## CuGaTeS in Cc, mobile holes (h⁺)
r²SCAN with spin–orbit coupling results
remark: The undoped crystal's own electrons and holes change the coefficient by 10 μV/K or more up to 10¹⁸ per cm³ at 900 K, and the second set's often at heavier doping and lower temperature too. Those values hang on the gap, and on giving electrons and holes the same relaxation time. r2SCAN usually makes a gap too narrow. HSE06 gives these bands a gap of 1.55 eV
highest power factor over relaxation time (300 K): 9.9 ×10¹⁰ W/(m K² s)
highest power factor over relaxation time (600 K): 34 ×10¹⁰ W/(m K² s)
highest power factor over relaxation time (900 K): 56 ×10¹⁰ W/(m K² s)

## YAuOSe in Cmme
hybrid DFT (HSE06) results
calculated smallest direct gap: 1.260 eV

## MnCoRhSb in F-43m
DFT (r2SCAN) results
log moment slope with log volume: 0.16
hydrostatic bulk modulus: 172 GPa

## LaPt2Al in P63/mmc
DFT (r2SCAN) results
mean Bader basin volume (La): 21.4 Å³
mean Bader basin volume (Pt): 27.0 Å³
mean Bader basin volume (Al): 7.9 Å³

## calcium-intercalated graphite (CaC6)
HSE06 with spin–orbit coupling results
undoped conductivity over relaxation time (300 K): 830 ×10¹⁸ per Ω m s
undoped conductivity over relaxation time (600 K): 830 ×10¹⁸ per Ω m s
undoped conductivity over relaxation time (900 K): 820 ×10¹⁸ per Ω m s

## Mg2Cd3S5 in R3m
DD-r²SCANH results
calculated band gap: 3.4 eV

## SnPbGe4Si10 in Amm2, +1.5% isotropic strain within the (010) plane
TASK results
hole mass (harmonic mean over directions): 0.158 m_e

## Sn2SSeTe2 in C2
DFT (PBEsol) results
volume: 31 Å³/atom

## titanium tritelluride (TiTe3) in P21/m
r²SCAN+rVV10 results
elastic constant (C11): 103 GPa
elastic constant (C12): 16.7 GPa
elastic constant (C13): 10.8 GPa
elastic constant (C22): 82.8 GPa
elastic constant (C23): 17.8 GPa
elastic constant (C33): 49.8 GPa

## Fe2RuPt8 in C2/m
r²SCAN with spin–orbit coupling results
magnetic anisotropy constant: 0.54 MJ/m³
magnetic hardness parameter: 1.00
bound on the energy product: 135 kJ/m³
spin magnetisation: 0.82 T

## indium titanate (In2TiO5) in Pnma
DFT (r2SCAN) results
mean phonon frequency (In): 161 cm-1
mean phonon frequency (Ti): 335 cm-1
mean phonon frequency (O): 427 cm-1

## Sr2ScO3F in P4/nmm
an estimate of Ce³⁺'s light (r²SCAN+U ΔSCF and a learned potential's force constants) results
estimated Stokes shift of Ce³⁺: 0.73 eV
estimated width of each of Ce³⁺'s two emission bands at 300 K: 335 meV

## Ca2N2F in C2/c
DFT (r2SCAN) results
remark: without LO-TO splitting
top optical phonon: 1248 cm-1

## Ag8SiTe6 in Pmn21
r²SCAN+rVV10 results
energy above hull: 0.0 meV/atom
cohesive energy: 3.10 eV/atom
density: 7.16 g/cm³
formation energy with spin-orbit coupling: -0.077 eV/atom
experimental value: Ag8SiTe6 (F-43m): density = 7.23 g/cm³ (298 K, directly measured density), formation enthalpy = -229.4 kJ/mol (table lists minus the enthalpy)

## YCd4O(BO3)3 in Cm
hybrid DFT (HSE06) results
calculated least direct gap: 3.90 eV
calculated band gap with spin-orbit coupling: 3.75 eV

## K2Si2O5 in Cc
HSEsol results
volume: 15 Å³/atom
experimental value: volume = 15.15 Å³/atom (150 K, diffraction)

## Y2IrTe in R3m
r²SCAN+rVV10 results
remark: metallic, and in good metals electrons carry most of the heat
bulk over shear modulus: 2.28
longitudinal sound speed: 4.00 km/s
transverse sound speed: 2.10 km/s
mean sound speed: 2.35 km/s
Debye temperature: 235 K
minimum lattice thermal conductivity: 0.52 W/(m K)

## Sc4GeP2 in Cmcm
DFT (r2SCAN) results
states at the Fermi level: 0.41 per eV per atom

## Ti3WC4 in P63/mmc, spin-orbit: if heavy
the bands' velocities (r²SCAN, with PBEsol's spin-orbit correction) results
plasma energy in r2SCAN, with any correction for spin-orbit coupling: 1.71 eV

## CuFeO in P4/nmm
DFT (r2SCAN) results
net moment: 0.0 μB/atom

## Ba4CaCl10 in R-3m
r²SCAN+rVV10 results
hole mass (in the ab plane): 4.3 m_e

## Lu2O2S in P-3m1, at 300 K
DFT (r2SCAN) results
lattice thermal conductivity: 15 W/(m K)
isotopically pure lattice thermal conductivity: 15 W/(m K)
lattice thermal conductivity in 100 nm grains: 8.4 W/(m K)
lattice thermal diffusivity: 6.6 mm²/s
isochoric heat capacity: 2.27 MJ/(m³ K)
heat capacity weighted anharmonic linewidth percent of frequency: 1.1

## Ti2Rh2SbAs in Pm, V_As, on the 1b lattice site at 0.62, 0.5, 0.37
DD-RSH-CAM results
remark: further charges may be stable
transition level above valence band (-2/-3): 1.13 eV
transition level below conduction band (-2/-3): 0.23 eV

## MnNi6Ir2 in P-1
DFT (r2SCAN) results
states at the Fermi level per eV per atom of its element (Mn 3d): 0.45
states at the Fermi level per eV per atom of its element (Ni 3d): 0.99
states at the Fermi level per eV per atom of its element (Ir 5d): 0.94